Q: What does r²SCAN+rVV10 give for a (010) slab of CdSnSb2 (space group P21/c)?
A: The specific surface energy is 0.3 J/m2.

Q: What does HSE06 + spin-orbit coupling give for electrons in CsAu2F7 (space group C2/c)?
A: The Seebeck coefficient (1e+18 cm⁻³ doping, 600 K) is -772 uV/K, the Seebeck coefficient (1e+19 cm⁻³ doping, 600 K) is -574 uV/K, the Seebeck coefficient (1e+20 cm⁻³ doping, 600 K) is -375 uV/K and the Seebeck coefficient (1e+21 cm⁻³ doping, 600 K) is -172 uV/K.

Task: estimate the r²SCAN + spin-orbit coupling result for InCr3Te3 (space group P63/m).
Answer: orbital magnetic moment of tellurium with spins along the a axis -0.001 Bohr magnetons

Task: estimate the r²SCAN+rVV10 result for glassy 24.2Al₂O₃–31.1BaO–24.8ZrO₂–19.9SiO₂ (mol%) (remark: a learned potential made the glass).
Answer: average Born effective charge of Al 2.67 e, average Born effective charge of Ba 2.69 e, average Born effective charge of O -2.00 e, average Born effective charge of Si 3.11 e and average Born effective charge of Zr 4.42 e

Q: What does HSE06 + spin-orbit coupling give for free holes in As2Te2S (space group R-3m)?
A: The Seebeck coefficient (1e+18 cm⁻³ doping, 900 K) is 364 uV/K, the Seebeck coefficient (1e+19 cm⁻³ doping, 900 K) is 523 uV/K, the Seebeck coefficient (1e+20 cm⁻³ doping, 900 K) is 334 uV/K and the Seebeck coefficient (1e+21 cm⁻³ doping, 900 K) is 152 uV/K.

Task: estimate the DFT-PBEsol result for TlSrF3 (space group Pm-3m) (on the lattice of TlYbF3).
Answer: absorption edge at α = 10 μm⁻¹ 4.471 eV, reflectivity at 589 nm 9.673 %, real refractive index (589 nm) 1.903, optical constant k at λ = 589 nm 0.000, real refractive index (193 nm) 2.107 and optical constant k at λ = 193 nm 0.889

Task: estimate the r²SCAN + spin-orbit coupling result for MnSnSb (space group Fmmm).
Answer: magnetic anisotropy constant K 1.74 MJ/m³ and magnetic anisotropy energy (MAE) 0.70 meV per magnetic atom

Task: estimate the HSE12s result for Sr2RuAlO6 (space group Fm-3m) ((001) in-plane biaxial strain of +1.5%) (remark: not the ground state).
Answer: lowest zone-center optical phonon frequency (negative if imaginary) 30.09 1/cm

Task: estimate the r²SCAN+rVV10 result for In4SnTe3 (space group I4/mcm).
Answer: ρλ along the worst axis 177 ×10⁻¹⁶ Ω m²

Q: What does OFR2 give for Sn3Si4C3 (space group Cm) (remark: doubtful: it includes the strain energy of another functional's geometry)?
A: The ΔHf is 0.3 eV/atom.

Task: estimate the r²SCAN+D3 result for perovskite KZnF3 (space group Pm-3m).
Answer: polycrystalline shear modulus G 41.1 GPa, effective isotropic Young modulus Y 107 GPa, Poisson's ratio of a randomly oriented polycrystal 0.296, elastic stiffness coefficient c11 150 GPa, elastic stiffness coefficient c12 55.5 GPa and elastic stiffness coefficient c13 55.5 GPa
Experiment gives it a shear modulus of 39.2 GPa (Voigt average of measured elastic constants), a Poisson's ratio of 0.289 (perovskite, 295 K, Hill average of measured single-crystal constants, ultrasonic pulse), a C11 of 134.5 GPa and a C12 of 52.7 GPa.

Q: What does DFT (r2SCAN) give for CrCo14Ni (space group P4/mmm)?
A: The Cr atomic magnetic moment μ(Cr) is -2.81 Bohr magnetons and the Ni atomic magnetic moment μ(Ni) is 0.80 Bohr magnetons.

Q: What does MACE-MPA-0 (machine-learned potential) give for TiWO5 (space group Amm2)?
A: The lowest zone-center optical phonon frequency (negative if imaginary) is -364.2 1/cm.

Q: What does DFT (r2SCAN) give for GdNiAl (space group P-62m)?
A: The Gd-site Vzz is 8.03 ×10²¹ V/m², the Gd quadrupolar asymmetry parameter ηQ is 0.74, the Gd NQCC (absolute value) is 247 MHz, the frequency of the uppermost Gd NQR line is 134 MHz, the Al-site Vzz is -1.00 ×10²¹ V/m² and the Al quadrupolar asymmetry parameter ηQ is 0.52.

Task: estimate the DFT (r2SCAN) result for Sc6Ru5Pd (space group Immm).
Answer: Sc 3d electron count per atom (filled states) 1.8, scandium 3d band centre (filled states only, Fermi level at zero) -1.89 eV, Ru 4d electron count per atom (filled states) 7.6, ruthenium 4d band centre (filled states only, Fermi level at zero) -1.71 eV, Pd 4d electron count per atom (filled states) 9.3 and palladium 4d band centre (filled states only, Fermi level at zero) -3.60 eV

Q: What does r²SCAN + spin-orbit coupling give for free holes in Zr2TlC MAX phase (remark: The undoped crystal's own electrons and holes change the coefficient by 10 μV/K or more up to 10²¹ per cm³ at 300 K, up to 10²¹ at 600 K and up to 10²¹ at 900 K, and the second set's often at heavier doping and lower temperature too. Those values hang on the overlap, and on giving electrons and holes the same relaxation time. r2SCAN can close a real gap. HSE06 gives these bands no gap)?
A: The maximum PF/τ at 300 K is 3.5 ×10¹⁰ W/(m K² s), the maximum PF/τ at 600 K is 7.9 ×10¹⁰ W/(m K² s) and the maximum PF/τ at 900 K is 11 ×10¹⁰ W/(m K² s).

Q: What does hybrid DFT (HSE06) give for GeOSe (space group P-4)?
A: The calculated Eg^dir is 2.73 eV and the calculated SOC-corrected band gap is 2.67 eV.

Task: estimate the DFT (r2SCAN) result for InSiP3 (space group Pnma) (for T = 600 K).
Answer: intragrain lattice thermal conductivity along a for a grain size of 100 nm 1.5 W/(m·K), b-axis lattice thermal conductivity of a single 100 nm grain 2.1 W/(m·K) and phonon thermal conductivity in the c direction inside one 100 nm grain 0.75 W/(m·K)

Task: estimate the hybrid DFT (HSE06) result for a random substitutional alloy of Mg0.514Hg0.486Te (space group F-43m).
Answer: calculated SOC-corrected band gap 1.22 eV and calculated bandgap bowing coefficient b 0.81 eV

Q: What does MACE-MPA-0 (machine-learned potential) give for a neutral O interstitial in BaSc2Se4O12 (space group P-1) (38-atom cell, from the pure elements)?
A: The defect formation enthalpy ΔHf is -0.1 eV.

Q: What does DFT (r2SCAN) give for La2CuAu (space group P21/m)?
A: The ε2^inter(3 eV) is 7.3 and the ε2^inter(5 eV) is 5.2.

Q: What does DFT (r2SCAN) give for Ti2Ta5Nb (space group I4/mmm)?
A: The DOS at EF is 1.35 per eV per atom.

Task: estimate the linear response in r²SCAN result for Er3Pd2CuIn3 (space group P-62m).
Answer: electron-phonon mass enhancement parameter λ 0.46

Task: estimate the DFT (r2SCAN) result for Mn3Ru (space group P4/mmm).
Answer: cell volume per atom 14 Å3/atom

Task: estimate the r²SCAN with HSE06 band edges result for the molybdenum vacancy in Al2MoO6 (space group P42/mnm).
Answer: number of unpaired electrons in the +1 charge state 3, number of unpaired electrons in the 0 charge state 0.00, number of unpaired electrons in the -1 charge state 1 and number of unpaired electrons in the -2 charge state 0.00

Q: What does DFT (r2SCAN) give for Ni in dilute solid solution in ThAuSi (space group P-6m2) (remark: it replaces Au)?
A: The ΔH_soln (at solute saturation) is 0.17 eV and the volume change is -7.4 Å³ per solute atom.

Q: What does DFT (LDA) give for FeCuS (space group P4/nmm)?
A: The density of states N(E) averaged over approximately EF ± 0.2 eV is 0.403 states/eV per atom.

Q: What does r²SCAN with HSE06 band edges give for a Sn/AlGaAs2(001) Schottky contact (remark: this method failed a lab check: a barrier's change between two contacts on one III–V crystal; this method failed a lab check: a barrier's change between two nitrides or other such compounds on Si or Ge)?
A: The n-type SBH is 0.831 eV and the p-type SBH is 0.908 eV.

Q: What does DFT (r2SCAN) give for Ba5SrIn3 (space group P63/mcm)?
A: The magnetic moment per atom is 0.0 μB per atom.

Task: estimate the r²SCAN+rVV10 result for glassy Ta21.6Ga6.1Ba4.5O67.7 (remark: a learned potential made the glass).
Answer: volumetric mass density 7.12 g/cm3

Task: estimate the MACE-MPA-0 (machine-learned potential) result for Ag2ZnSnS2Te2 (space group Aem2).
Answer: ΔHf -0.2 eV/atom

Task: estimate the r²SCAN+U result for CuMn3Fe8O16 (space group R3m).
Answer: cell volume per atom 11 Å3/atom